First-principles data

| compound | space group | case | theory | remark | result | experimental value |
|---|---|---|---|---|---|---|
| LaWBO6 | #4 | - | HSE06 | - | electronic permittivity 3.60; refractive index 1.90; birefringence 0.048; reflectance below the gap 0.096; electronic polarisability 12.8 Å³ per formula unit | - |
| high-temperature La2WO6 | - | - | r2SCAN | - | isochoric specific heat at 298 K 0.318 J/(g K) | - |
| Mg3Se2S | #9 | - | r2SCAN+rVV10 and r2SCAN | - | electron Frohlich coupling 0.749; electron polaron binding 35 meV; electron polaron mass 0.26 m_e; hole Frohlich coupling 2.11; hole polaron binding 100 meV; mean longitudinal polar phonon 46 meV | - |
| Sc8As4Se3(010) surface | #12 | outermost layer Sc4As2Se2, subsurface Sc4As2Se | r2SCAN | - | work function 3.4 eV | - |
| CsLiWO4 | #9 | - | r2SCAN | - | electron mass (at 17° from c) 0.59 m_e; electron mass (at 17° from the normal to the bc plane) 0.61 m_e; electron mass (along b) 0.62 m_e | - |
| GeSiCl | #164 | - | r2SCAN+rVV10 shifted to the HSE06 gap | - | refractive index at long wavelengths 2.64; electronic permittivity 6.98; refractive index at 589 nm 2.96; birefringence at long wavelengths 0.287; birefringence at 589 nm 0.564; onset of direct absorption at 1 per μm 2.27 eV | - |
| trirutile Fe2TeO6 | - | evaluated at temperature T = 300 K | r2SCAN+U | - | lattice thermal conductivity 19 W/(m K); isotopically pure lattice thermal conductivity 19 W/(m K); lattice thermal conductivity in 100 nm grains 10 W/(m K); lattice thermal diffusivity 6.6 mm²/s; isochoric heat capacity 2.83 MJ/(m³ K); heat capacity weighted anharmonic linewidth percent of frequency 1.3 | - |
| C16H14BaO8 | #15 | - | r2SCAN+rVV10 shifted to the HSE06 gap | - | onset of direct absorption at 1 per μm 4.22 eV; calculated onset above band gap 0.03 eV; onset of direct absorption at 10 per μm 4.39 eV; direct absorption at 589 nm 0.00 per μm; efficiency of an ideal solar cell 0.5 μm thick by direct absorption 0.0 % | - |
| NiCuAs | #129 | - | r2SCAN | - | interband ε2 (3 eV) 9.0; interband ε2 (5 eV) 9.0 | - |
| CaGaGe(10-14) surface | #194 | outermost layer Ga, subsurface Ge, Ge, Ga and 4 Ca | r2SCAN | - | surface energy 0.7 J/m² | - |
| Ag4TeO5 | I4/m | electrons | r2SCAN + SOC | The undoped crystal's own electrons and holes change the coefficient by 10 μV/K or more up to 10¹⁹ per cm³ at 300 K, up to 10¹⁹ at 600 K and up to 10²⁰ at 900 K, and the second set's often at heavier doping and lower temperature too. Those values hang on the gap, and on giving electrons and holes the same relaxation time. r2SCAN usually makes a gap too narrow. HSE06 gives these bands a gap of 0.86 eV | Seebeck coefficient at 300 K (doping 1e+18 per cm³) -187 μV/K; Seebeck coefficient at 300 K (doping 1e+19 per cm³) -185 μV/K; Seebeck coefficient at 300 K (doping 1e+20 per cm³) -68 μV/K | - |
| KCu2TiCl8 | P-1 | - | r2SCAN+U+rVV10 | - | energy above hull 46 meV/atom; density 2.81 g/cm³ | - |
| NiSi | #59 | - | PET-MAD-S 1.6 (machine-learned potential) | - | volume 11 Å³ per atom | NiSi (Pnma): volume 12.15 Å³/atom (diffraction) |
| GaAlN2 | #33 | - | rev-vdW-DF2 | - | volume 11 Å³ per atom | - |
| LuInO3 | #185 | - | G0W0 with spin-orbit coupling | - | calculated band gap 3.7 eV | - |
| RbPrTe4 | #125 | evaluated at temperature T = 300 K | r2SCAN+rVV10 | - | median speed (heat carriers along the worst direction) 0.90 km/s; median lifetime (heat carriers along the worst direction) 14 ps | - |
| Ge4Se3S | #2 | selenium-on-sulfur antisite, at the chemical potential limit most favorable to the defect | r2SCAN+rVV10 with HSE06 band edges | - | formation energy with Fermi level at valence band top (charge 0) -0.02 eV | - |
| Cs2PbGe2Te4 | #12 | - | r2SCAN | - | lattice constant a 18.57 Å; lattice constant b 4.320 Å; lattice constant c 9.580 Å; density 5.480 g/cm³; mean distance to the nearest neighbour 3.039 Å; β of the conventional cell 117.1 ° | - |
| La2Ni2Pt5In | #127 | - | r2SCAN | - | reflectance (450 nm) 52 %; reflectance (550 nm) 57 %; reflectance (633 nm) 56 %; reflectance (650 nm) 56 % | - |
| C24H24Cl6Sb | #2 | - | r2SCAN+rVV10 | - | reflectance (450 nm) 12 %; reflectance (550 nm) 7 %; reflectance (633 nm) 16 %; reflectance (650 nm) 15 % | - |
| CsCu2VSe4 | Ama2 | - | an optimally tuned hybrid with spin-orbit coupling | - | calculated band gap 2.2 eV | - |
| Pbam Y4C5(100) on P63/mmc Ru(0001) | - | - | r2SCAN+rVV10 | - | work of separation 2.31 J/m²; shortest distance across 1.92 Å; contact potential -1.63 eV | - |
| gamma-GaSe | #160 | gallium vacancy defect, at (0, 0, 0.1), Wyckoff 3a | r2SCAN+rVV10 with HSE06 band edges | further charges may be stable | transition level above valence band (0/-1) 0.06 eV; transition level below conduction band (0/-1) 1.78 eV; transition level above valence band (-1/-2) 1.47 eV; transition level below conduction band (-1/-2) 0.37 eV; transition level above valence band (-2/-3) 1.59 eV; transition level below conduction band (-2/-3) 0.25 eV | - |
| BaIrO3 | #194 | - | r2SCAN | - | absorption of a small sphere in water (400 to 700 nm) 1.5 μm²/μm³; absorption of a small sphere in water (700 to 1350 nm) 14 μm²/μm³ | - |